Calculations on KMg4As3 (space group R-3m) with PBE yield a volume of 25.7 Å³ per atom.

With r2SCAN, we obtain for Cu₅Sn₂S₇ (space group C2, no. 5) a volume of 19.5 Å³ per atom. As measured, it has a volume of 19.59 Å³/atom (293 K, diffraction).

Calculations on alpha-Ti (space group P63/mmc) (-0.8% biaxial strain in the (0001) plane) with MEAM (force field) yield a volume of 17.4 Å³ per atom. In experiments on unstrained Ti (P63/mmc), the volume is 17.66 Å³/atom (diffraction).

With r2SCAN, we obtain for barium calcium tungstate (space group R-3, no. 148) a volume of 14.8 Å³ per atom. Experiment gives Ba2CaWO6 (I4/m) a volume of 14.81 Å³/atom (diffraction).

With r2SCAN+rVV10, we obtain for 3R-Fe₂Ga₂S₅ a volume of 18.9 Å³ per atom.

Calculations on Li2MgSi (space group P63/mmc) with r2SCAN yield a volume of 18.1 Å³ per atom.

With r2SCAN+rVV10, we obtain for LiSrBi (space group F-43m, no. 216) a volume of 35.1 Å³ per atom.

Calculations on HgAl2S4 (space group Fd-3m) with PBEsol+D3 yield a volume of 19.0 Å³ per atom. In experiments on HgAl2S4 (I-4), the volume is 22.07 Å³/atom (diffraction).

With r2SCAN, we obtain for TiWMoAl (space group F-43m, no. 216) a volume of 15.5 Å³ per atom.

With r2SCAN+D4, we obtain for thiophosphoryl fluoride (space group P-3m1, no. 164) a volume of 21.5 Å³ per atom.

Calculations on Zr₂IBr₃ (space group Pm, no. 6) with r2SCAN+rVV10 yield a volume of 27.6 Å³ per atom.

With r2SCAN, we obtain for Ti₂Li (space group I4/mmm, no. 139) a volume of 18.5 Å³ per atom.

With PBEsol, we obtain for TaRuAl₂ (space group I-4m2, no. 119) a volume of 15.0 Å³ per atom.

Calculations on Hf₂CuAl (space group P4/mmm, no. 123) with PBEsol yield a volume of 17.1 Å³ per atom.

Calculations on LuCuCd₂Se₄ (space group P3m1, no. 156) with r2SCAN+rVV10 yield a volume of 25.1 Å³ per atom.

With r2SCAN+rVV10, we obtain for 4H-lead iodide a volume of 42.4 Å³ per atom. Measurements on it find a volume of 41.84 Å³/atom (diffraction).

Calculations on Ga₃N₂Sb (space group I-4m2, no. 119) with PBEsol yield a volume of 16.2 Å³ per atom.

With r2SCAN, we obtain for YScSe₂ (space group R-3m, no. 166) a volume of 22.1 Å³ per atom.

With PBE, we obtain for magnesium acetylide (space group I4/mmm, no. 139) a volume of 12.4 Å³ per atom.

With PBE, we obtain for Np₂SbO₂ (space group I4/mmm, no. 139) a volume of 18.8 Å³ per atom.

With HSE06, we obtain for Li₂TlSb (space group Fm-3m, no. 225) a volume of 21.9 Å³ per atom.

Calculations on potassium hexafluorozirconate (space group I4/mmm, no. 139) with HSE06 yield a volume of 24.0 Å³ per atom. In experiments on K2ZrF6 (Cmcm), the volume is 14.46 Å³/atom (diffraction).

With MACE-MPA-0 (machine-learned potential), we obtain for TiZr₃N₄ (space group I4/mmm, no. 139) a volume of 11.7 Å³ per atom.

Calculations on KTlC₄ (space group Cmmm, no. 65) with r2SCAN+rVV10 yield a volume of 18.3 Å³ per atom.

With r2SCAN, we obtain for CaTl5O2 (space group R-3m) a volume of 23.8 Å³ per atom.

Calculations on LuNiPb (space group F-43m, no. 216) with r2SCAN yield a volume of 21.6 Å³ per atom.

With PBE, we obtain for SrCaSc₂O₅ (space group C2/m, no. 12) a volume of 13.2 Å³ per atom.

With r2SCAN, we obtain for Y₃Sc₂Si₃ (space group P6₃/mcm, no. 193) a volume of 22.5 Å³ per atom.

With PBE, we obtain for Na₅Ni₃H₁₂ (space group Im-3m, no. 229) a volume of 8.9 Å³ per atom.

With r2SCAN, we obtain for InGeP (space group R3m, no. 160) a volume of 24.8 Å³ per atom.

Calculations on Pa₂Os₃Al₉ (space group Cmcm, no. 63) with r2SCAN yield a volume of 16.6 Å³ per atom.

Calculations on CsMnBi (space group P4/nmm, no. 129) with r2SCAN+rVV10 yield a volume of 35.1 Å³ per atom.